Computed values

r2SCAN+rVV10 with HSE06 band edges predicts that iron(110) deposited on tetragonal germanium dioxide (110), coincidence cell 2 (remark: this method failed a lab check: a barrier's change between two metals on one substrate) has an n-type barrier height of 0.519 eV and a p-type barrier height of 3.23 eV.
r2SCAN+rVV10 predicts that ordered Sr0.5Ca0.5SnP (space group P4mm) has a ρλ product along the least favorable axis of 76.8 ×10⁻¹⁶ Ω m².
r2SCAN+rVV10 predicts that Ta2IrS6 (space group C2/m) (remark: metallic, and in good metals electrons carry most of the heat) has a K/G of 1.69, a longitudinal elastic wave velocity (v_l) of 3.44 km s⁻¹, a transverse elastic wave velocity v_t of 1.98 km s⁻¹, an average sound velocity of 2.19 km s⁻¹, a Θ_D of 242 K and a minimum lattice thermal conductivity κ_min of 0.57 W/mK.
r2SCAN+rVV10 predicts that SbPoCl (space group P6_3mc) has a mean phonon frequency ⟨ω⟩ for Sb atoms of 103 cm⁻¹, a mean phonon frequency ⟨ω⟩ for Po atoms of 77 cm⁻¹ and a mean phonon frequency ⟨ω⟩ for Cl atoms of 106 cm⁻¹.
r2SCAN predicts that NbO2 (space group C2/m) (T = 300 K) has a κ_L of 11 W/mK, an isotopically pure κ_ph of 11 W/mK, a lattice thermal conductivity of a polycrystal with 100 nm grains of 6.5 W/mK, a phonon thermal diffusivity of 4.7 mm²/s, a volumetric specific heat at constant volume of 2.34 MJ/(m³ K) and an anharmonic linewidth/frequency (heat-capacity-weighted, %) of 1.2. Measurements on NbO2 (I41/a) find a thermal conductivity of 2.9 W/(m K) (film, 52 nm, along c, 295 K, time-domain thermoreflectance).
MACE-MPA-0 (machine-learned potential) gives B19 MoIr (-2% uniaxial strain parallel to [001]) a frequency of the lowest Γ-point optical mode (negative values denote imaginary frequencies) of 104.4 cm⁻¹.
r2SCAN with HSE06 band edges gives C_As in CdSiAsP (space group Cc) (in the growth environment that most promotes this defect) a defect formation energy at the valence band maximum (q = 0) of 3.00 eV and a defect formation energy at the valence band maximum (q = -1) of 3.02 eV.
r2SCAN+rVV10 predicts that C12H18Au2CuN6 (space group P2_1) has a single-crystal elastic constant C11 of 26.2 GPa, a single-crystal elastic constant C12 of 14.3 GPa, a single-crystal elastic constant C13 of 11.8 GPa, a single-crystal elastic constant C22 of 20.1 GPa, a single-crystal elastic constant C23 of 9.4 GPa and a single-crystal elastic constant C33 of 11.4 GPa.
r2SCAN predicts that La2NiCu3Sn4 (space group P-4m2) has a reflectance at 450 nm of 46 %, a reflectance at 550 nm of 53 %, a reflectance at 633 nm of 53 % and a reflectance at 650 nm of 53 %.
r2SCAN gives HfTi4Zn (space group P4/mmm) an unscreened free-carrier plasma energy ħω_p of 3.83 eV, an unscreened plasma energy (minimum over polarisation directions) of 3.24 eV, a lowest plasmon frequency of 16.75 eV, a plasmonic quality factor −ε_1/ε_2 at 633 nm of 0.24, a percentage of solar radiation absorbed by an opaque slab of 41 % and a VLT (10 nm film) of 27 %.
r2SCAN gives Ca3Ag4Si2 (space group C2/m) an abs. cross section per particle volume (small sphere in water, 400–700 nm) of 28 μm²/μm³ and an abs. cross section per particle volume (small sphere in water, 700–1350 nm) of 6.4 μm²/μm³.
r2SCAN+rVV10 gives α-Cs2CdI4 (space group P2_1/m) a mean onsite force constant of the cesium atoms of 20 N/m, a mean onsite force constant of the cadmium atoms of 89 N/m and a mean onsite force constant of the iodine atoms of 42 N/m.
r2SCAN gives GaNb5O12 (space group Cmmm) (remark: the magnetic order is undecided) a magnetic moment of 0.00 μB per atom.
PBEsol predicts that ordered MgHf0.5Zr0.5N2 (space group P2/m) has a formation enthalpy of -1.52 eV atom⁻¹.
LDA gives the (100) face of HfCu2Si2 (space group I4/mmm) (d_slab = 5.5 Å) (remark: doubtful) a mean density of states in a window of roughly ±0.2 eV centred on E_F of 0.299 states/eV per atom.
r2SCAN predicts that bixbyite In2O3 has an optical permittivity ε_opt of 4.32, a lowest zone-center optical phonon frequency of 98 cm⁻¹ and a highest optical phonon frequency for q → 0 including the nonanalytic term of 619 cm⁻¹. Experimentally, it has an electronic permittivity of 4.5.